Calculated properties

r2SCAN run on Ni10SrP6 (Cmce, orthorhombic) finished: Ni 3d orbital occupancy per atom = 8.9, occupied Ni 3d band center relative to the Fermi level = -2.54 eV, P 3p orbital occupancy per atom = 3.9, occupied P 3p band center relative to the Fermi level = -5.12 eV
r2SCAN+rVV10 run on Pd(NH3)4Cl2·4NH3 (P21/c, monoclinic) finished: ΔE_hull = 0.0 meV/atom, E_coh per atom = 3.37 eV atom⁻¹, ρ_calc = 1.62 g/cm³
r2SCAN run on Ti5N2 (11-1) surface (C2/c, monoclinic) finished: workfunction = 3.37 eV
HSE06 run on GaInB4As6 (Cm, monoclinic), uniaxial strain ∥ [001]: -3% finished: cell volume per atom = 16.6 Å³/atom
optB88-vdW run on Al3PdZr2 (R-3m, rhombohedral), uniaxial strain ∥ [1-100]: -1.5% finished: cell volume per atom = 17.5 Å³/atom
r2SCAN run on Zn5RhSc6 (Cmmm, orthorhombic) finished: bulk modulus B0 = 90 GPa
r2SCAN + SOC run on GaInAg2Te2Se2 (C2, monoclinic), positive charge carriers (holes) (remark: The undoped crystal's own electrons and holes change the coefficient by 10 μV/K or more up to 10¹⁸ per cm³ at 600 K and up to 10¹⁹ at 900 K, and the second set's often at heavier doping and lower temperature too. Those values, of which some even have their sign reversed, hang on the gap, and on giving electrons and holes the same relaxation time. r2SCAN usually makes a gap too narrow. HSE06 gives these bands a gap of 0.99 eV) finished: thermopower S with 1e+18 carriers/cm³ at 900 K = -70 uV/K, thermopower S with 1e+19 carriers/cm³ at 900 K = 428 uV/K, thermopower S with 1e+20 carriers/cm³ at 900 K = 275 uV/K, thermopower S with 1e+21 carriers/cm³ at 900 K = 119 uV/K
r2SCAN run on Nb2Ta4C5 (C2/m, monoclinic) finished: bulk modulus B0 = 272 GPa
r2SCAN+rVV10 run on AsTe5 (Cmmm, orthorhombic) finished: As–Te nearest-neighbor distance = 2.93 angstrom, shortest Te–Te distance = 3.05 angstrom
r2SCAN + SOC run on MoY6O12 (R-3, rhombohedral), positive charge carriers (holes) finished: highest power factor normalised by the relaxation time at 300 K = 19 ×10¹⁰ W/(m K² s), highest power factor normalised by the relaxation time at 600 K = 21 ×10¹⁰ W/(m K² s), highest power factor normalised by the relaxation time at 900 K = 20 ×10¹⁰ W/(m K² s)
HSE06 run on ZnBa2Si (R3m, rhombohedral) finished: frequency of the lowest Γ-point optical mode (negative values denote imaginary frequencies) = 54.24 cm-1
r2SCAN with HSE06's shift run on amorphous Ge19As10Te71 (remark: a learned potential made the glass) finished: n (λ = 1550 nm) = 4.342
r2SCAN run on Cd5Li2O5 (C2/m, monoclinic) finished: maximum ρλ over the transport axes = 243 ×10⁻¹⁶ Ω m²
r2SCAN+DMFT at 600 K with a fixed double counting run on MnFe2Al3 (P4/mmm), double counting: fixed, bands: r2scan, kelvin: 600 finished: magnetic-ion share of the DMFT DOS at the gap edge where that share is smaller (0 if gapless or if a wide band sets the gap) = 0.00 %
MACE-MPA-0 (machine-learned potential) run on Sr4PbS5 (I4/m) finished: bulk modulus B0 = 49 GPa
r2SCAN run on Ti3CTe3 (P21/m) finished: unscreened free-carrier plasma energy ħω_p = 2.10 eV, lowest unscreened intraband plasma energy over electric-field directions = 0.44 eV, lowest-energy plasmon = 18.45 eV, solar absorptance of an opaque sample = 54 %, T_vis of a 10 nm film = 36 %, spectral width of the hyperbolic regime = 0.34 eV
r2SCAN+rVV10 run on Ba2InSbSe5 (Cmc21) finished: cell volume per atom = 29.9 Å³/atom; vs experiment: volume 29.56 Å³/atom (153 K, diffraction)
r2SCAN+rVV10 with HSE06 band edges run on film of Pt(111) on tetragonal HfO2(101) (remark: this method failed a lab check: a barrier's change between two metals on one substrate) finished: ΦBn = 3.27 eV, ΦBp = 3.03 eV; vs experiment: Pt on HfO2: Schottky barrier for electrons 3.3 eV (film, from band gap minus valence band offset, XPS), Schottky barrier for holes 2.8 eV (film, 298 K, insulator valence band top to Pt Fermi level, XPS valence band spectra)
r2SCAN + SOC run on ilmenite BiNaO3 (R-3, rhombohedral), conduction electrons finished: highest power factor normalised by the relaxation time at 300 K = 2.6 ×10¹⁰ W/(m K² s), highest power factor normalised by the relaxation time at 600 K = 7.0 ×10¹⁰ W/(m K² s), highest power factor normalised by the relaxation time at 900 K = 12 ×10¹⁰ W/(m K² s)
r2SCAN run on zinc blende ZnTe, hydrogen interstitial adjacent to a hydrogen interstitial finished: Eb for H_i′ + H_i• -> (H_i-H_i)× (> 0 is attractive) = 2.56 eV
r2SCAN+rVV10 run on ZnCuIr2Ba4 (P-6m2, hexagonal) finished: unscreened free-carrier plasma energy ħω_p = 2.14 eV, lowest unscreened intraband plasma energy over electric-field directions = 2.03 eV, solar absorptance of an opaque sample = 52 %, T_vis of a 10 nm film = 35 %, spectral width of the hyperbolic regime = 0.00 eV
SCAN run on Cd3MgS2Se2 (Cmmm), +1% uniaxial strain along [010] finished: calculated E_gap = 0.00 eV
r2SCAN run on Cu6Ag6RuCo3 (Pm, monoclinic), ε = +1% along [100], all other strain components zero finished: net magnetic moment μ = 0.42 μ_B/atom
r2SCAN run on Hf3RhAu2Al3 (P-62m) (remark: metallic, and in good metals electrons carry most of the heat) finished: bulk-to-shear modulus ratio = 2.10, longitudinal wave speed cL = 4.73 km s⁻¹, transverse sound velocity = 2.56 km s⁻¹, average sound speed v_avg = 2.85 km s⁻¹, T_Debye = 326 K, minimum lattice thermal conductivity κ_min = 0.81 W/m·K
r2SCAN run on La3Pt7Si4 (C2/m) finished: unscreened free-carrier plasma energy ħω_p = 2.76 eV, lowest unscreened intraband plasma energy over electric-field directions = 2.27 eV, lowest-energy plasmon = 15.14 eV, solar absorptance of an opaque sample = 47 %, T_vis of a 10 nm film = 24 %, spectral width of the hyperbolic regime = 0.00 eV
r2SCAN run on MnAl2Si (P21/c), no spin finished: ρ_calc = 3.84 g/cm³, E_coh per atom = 3.93 eV atom⁻¹
r2SCAN+rVV10 run on C4H8ClCuOS (P21/c) finished: calculated min. direct gap = 3.38 eV
r2SCAN run on Zr2NH2 (P-3m1) finished: N quadrupolar coupling magnitude = 0.171 MHz, highest nuclear quadrupole resonance frequency of nitrogen = 0.128 MHz, EFG tensor eigenvalue Vzz for H = 0.05 ×10²¹ V/m², H quadrupolar asymmetry parameter ηQ = 0.00, H quadrupolar coupling magnitude = 0.0032 MHz, highest nuclear quadrupole resonance frequency of hydrogen = 0.0024 MHz
r2SCAN run on CaRh2Al2 (P4/nmm) finished: real part of the dielectric function at 633 nm = -8.5, imaginary part of the dielectric function at 633 nm = 19
r2SCAN + SOC run on InAu2CuO6 (C2/c, monoclinic), positive charge carriers (holes) (remark: The undoped crystal's own electrons and holes change the coefficient by 10 μV/K or more up to 10¹⁹ per cm³ at 600 K and up to 10²⁰ at 900 K, and the second set's often at heavier doping and lower temperature too. Those values, of which some even have their sign reversed, hang on the gap, and on giving electrons and holes the same relaxation time. r2SCAN usually makes a gap too narrow. HSE06 gives these bands a gap of 1.81 eV; The holes are so heavy that they may hop rather than move in bands, which the calculation assumes) finished: thermopower S with 1e+18 carriers/cm³ at 900 K = -144 uV/K, thermopower S with 1e+19 carriers/cm³ at 900 K = -31 uV/K, thermopower S with 1e+20 carriers/cm³ at 900 K = 374 uV/K, thermopower S with 1e+21 carriers/cm³ at 900 K = 236 uV/K
r2SCAN and r2SCAN+rVV10 run on Tl3Ge2Br7 (I4/mmm, tetragonal) (remark: has imaginary modes) finished: ε∞ = 7.21, refractive index n = 2.69, birefringence magnitude = 0.334, R (below Eg) = 0.209, electronic polarizability αe = 63.2 Å³ per formula unit, maximum polar-mode LO frequency ωLO = 177 cm-1
r2SCAN run on MgSnB2O6 (R-3, rhombohedral) finished: specific heat at constant volume at 298 K = 0.582 J/(g K)